| Formula | Symmetry | Case | Method | Result | measured |
|---|---|---|---|---|---|
| yttrium bismuth niobium oxide (YBiNb2O8) | No. 3 | - | r²SCAN+rVV10 | formation energy -2.9 eV/atom | - |
| tetragonal CuFe2O4 | I41/amd | - | r²SCAN+U | largest atomic moment 3.97 μB; size of the spin polarisation at Fermi level 100 % | - |
| LaCrSe3 | Pnma | - | DFT-r2SCAN | volume 23 Å³/atom | - |
| CsNbOF4 | No. 75 | - | r²SCAN+rVV10 | formation energy -3.3 eV/atom | - |
| ZnRhF7 | Imma | - | DFT-PBE | largest atomic moment 0.92 μB; magnetisation 0.00 T; lead of parallel spins over the best other order -3 meV per magnetic atom | - |
| cesium copper palladium fluoride (Cs2CuPdF6) | No. 139 | - | r²SCAN+rVV10 | shear modulus 32 GPa; Young's modulus 81 GPa | - |
| niobium nickel antimonide (Nb3Ni5Sb5) | No. 119 | - | DFT-PBE | density 7.45 g/cm³; energy above competing phases 116 meV/atom; cohesive energy 4.67 eV/atom; states at Fermi level 0.83 per eV per atom | - |
| potassium oxide (K2O2) | No. 71 | - | r²SCAN+rVV10 | density 2.47 g/cm³; energy above competing phases -98 meV/atom; cohesive energy 3.11 eV/atom | K2O2 (Cmce): density = 2.4 g/cm³ |
| RbPaS3 | C2/m | - | DFT-HSE06 | calculated least direct gap 2.90 eV | - |
| Pd2PtTl3 | Cmmm | - | DFT-r2SCAN | spin polarisation of the current, negative for the minority spin 0.0 % | - |
| cesium cobalt selenide (Cs2CoSe2) | No. 72 | - | DFT-HSE06 | calculated least direct gap 3.26 eV | - |
| PtAl intermetallic | - | (110) slab, about 13 Å thick, with Mn for the outermost Al | DFT-PBE | work function 4.7 eV | - |
| LiMgPdIn intermetallic | No. 216 | - | DFT-r2SCAN | volume 17 Å³/atom | - |
| Cs2UO4 | I4/mmm | - | DFT-r2SCAN | density 6.49 g/cm³; energy above competing phases -107 meV/atom; cohesive energy 5.44 eV/atom | density = 6.59 g/cm³ (ceramic, 298 K, theoretical density from X-ray lattice parameters, spark plasma sintered sample, powder XRD) |
| neptunium nickel rhodium boride (Np2Ni13Rh8B6) | No. 225 | - | DFT-r2SCAN | density 10.63 g/cm³; cohesive energy 5.46 eV/atom; states at Fermi level 0.824 per eV per atom | - |
| lead sulfide (PbS) | No. 216 | - | DFT (LDA) | energy relative to the rocksalt structure 317.4 meV/atom | - |
| sodium tin sulfide (Na2Sn2S3) | No. 12 | - | a calculation of effective masses (r²SCAN on HSE06+D3's structure, without spin-orbit coupling) | distance from the holes' edge to the other spin's 0.00 eV | - |
| natrochalcite-type NaNi2Mo2O10H3 | - | - | r²SCAN+U | density 4.15 g/cm³; energy above competing phases -29 meV/atom | - |
| Nb3TeI7 | No. 156 | gap: G0W0, wavelength: 1064, thickness: 500 | derived from G0W0 from r²SCAN | calculated band gap by G0W0 1.08 eV | - |
| CsCl-type LaAg | No. 221 | - | DFT-r2SCAN | density 7.37 g/cm³; energy above competing phases 7 meV/atom; cohesive energy 3.66 eV/atom; states at Fermi level 0.74 per eV per atom | - |
| Nb3V intermetallic | No. 225 | - | DFT-PBEsol | density of states within about 0.4 eV of the Fermi level 1.434 states/eV per atom; highest zone-centre vibration of the computed cell 233.3 cm⁻¹; energy of mixing from V and Nb in the Im-3m structure 53.76 meV/atom | - |
| lithium ruthenium arsenide (LiRuAs) | No. 129 | - | r²SCAN+rVV10 | net magnetic moment 0.0 μB/atom | - |
| Mn(BF4)F2 | P21 | - | r²SCAN+U+rVV10 | volume 11 Å³/atom | - |
| Yb2InPb2 intermetallic | No. 65 | - | DFT-r2SCAN | net magnetic moment 0.0 μB/atom | - |
| barium iridium hydride (Ba2IrH5) | No. 9 | - | DFT-HSE06 | calculated least direct gap 1.11 eV | - |
| HfS2Cl2 | P-1 | - | HSE06+D3 | net magnetic moment 0.0 μB/atom | - |
| BiSb3O4F12(010) | No. 1 | - | HSE06, with the vacuum from r²SCAN+rVV10 | surface ionisation energy by HSE06 10.99 eV; surface electron affinity by HSE06 at the most stable face 7.49 eV | - |
| silver copper sulfide (Ag3CuS2) | No. 141 | - | DFT-HSE06 | calculated band gap 1.0 eV | band gap = 1.05 eV (room-temperature tetragonal, powder, 300 K, diffuse reflectance) |
| K2CrCl4 | P4/mmm | - | r²SCAN+U+rVV10 | largest atomic moment 3.35 μB; magnetisation 0.00 T; lead of parallel spins over the best other order -28 meV per magnetic atom | - |
| hexagonal GaTe | - | 2D sheet, 2 layers | PBE+D3(BJ) | cleavage energy 0.3 J/m2 | - |
| cesium telluride (Cs2Te) | No. 62 | (001)-oriented surface, 5.7 Å film | DFT-PBEsol | mean distance to the nearest neighbour 3.596 Å; distance between the film's outermost nuclei 3.579 Å; shortest distance between two atoms 3.589 Å | - |
| cubic diamond (C) | - | -1.6% biaxial strain in the (001) plane | PET-OMAD-S (machine-learned potential) | volume 5 Å³/atom | unstrained C (Fd-3m): volume = 5.67 Å³/atom (303 K, diffraction) |